[r²SCAN] La2MgAu4Si3 (P-4m2): principal component of the electric field gradient at the lanthanum site = 6.88 ×10²¹ V/m², asymmetry parameter of the electric field gradient at La = 0.88, La quadrupolar coupling magnitude = 34.3 MHz, highest pure quadrupole resonance frequency of lanthanum = 6.74 MHz, principal component of the electric field gradient at the magnesium site = -0.73 ×10²¹ V/m², asymmetry parameter of the electric field gradient at Mg = 0.00
[r²SCAN] GaCr3N2 (Cmcm): principal component of the electric field gradient at the gallium site = -12.4 ×10²¹ V/m², asymmetry parameter of the electric field gradient at Ga = 0.13, Ga quadrupolar coupling magnitude = 51.3 MHz, highest pure quadrupole resonance frequency of gallium = 25.7 MHz, principal component of the electric field gradient at the nitrogen site = -0.27 ×10²¹ V/m², asymmetry parameter of the electric field gradient at N = 0.81
[r²SCAN] BaPt2CuZn4 (R-3m): principal component of the electric field gradient at the barium site = -11.7 ×10²¹ V/m², asymmetry parameter of the electric field gradient at Ba = 0.00, Ba quadrupolar coupling magnitude = 67.0 MHz, highest pure quadrupole resonance frequency of barium = 33.5 MHz, principal component of the electric field gradient at the copper site = 1.71 ×10²¹ V/m², asymmetry parameter of the electric field gradient at Cu = 0.00
[r²SCAN] BiRhIrO6 (P4_2nm): principal component of the electric field gradient at the bismuth site = 19.1 ×10²¹ V/m², Bi quadrupolar coupling magnitude = 195 MHz, highest pure quadrupole resonance frequency of bismuth = 31.8 MHz, principal component of the electric field gradient at the rhodium site = 5.00 ×10²¹ V/m²
[r²SCAN] Hf2Rh3In2 (R-3m): principal component of the electric field gradient at the hafnium site = 26.0 ×10²¹ V/m², asymmetry parameter of the electric field gradient at Hf = 0.00, Hf quadrupolar coupling magnitude = 2116 MHz, highest pure quadrupole resonance frequency of hafnium = 453 MHz, principal component of the electric field gradient at the indium site = -8.90 ×10²¹ V/m², asymmetry parameter of the electric field gradient at In = 0.00
[r²SCAN] rhombohedral perovskite lanthanum aluminate: principal component of the electric field gradient at the lanthanum site = 2.19 ×10²¹ V/m², asymmetry parameter of the electric field gradient at La = 0.00, La quadrupolar coupling magnitude = 10.9 MHz, highest pure quadrupole resonance frequency of lanthanum = 2.34 MHz, principal component of the electric field gradient at the aluminum site = 0.053 ×10²¹ V/m², asymmetry parameter of the electric field gradient at Al = 0.00 [measured: quadrupole coupling 7.1 MHz (for La, give or take 0.4, for ¹³⁹La, by nuclear magnetic resonance, on a powder)]
[r²SCAN] GdNi5Si3 (Pnma): principal component of the electric field gradient at the gadolinium site = 4.80 ×10²¹ V/m², asymmetry parameter of the electric field gradient at Gd = 0.09, Gd quadrupolar coupling magnitude = 147 MHz, highest pure quadrupole resonance frequency of gadolinium = 73.8 MHz
[r²SCAN] SrMg2PtSn (I4mm): principal component of the electric field gradient at the strontium site = 5.24 ×10²¹ V/m², asymmetry parameter of the electric field gradient at Sr = 0.00, Sr quadrupolar coupling magnitude = 38.6 MHz, highest pure quadrupole resonance frequency of strontium = 6.44 MHz, principal component of the electric field gradient at the magnesium site = -1.17 ×10²¹ V/m², asymmetry parameter of the electric field gradient at Mg = 0.02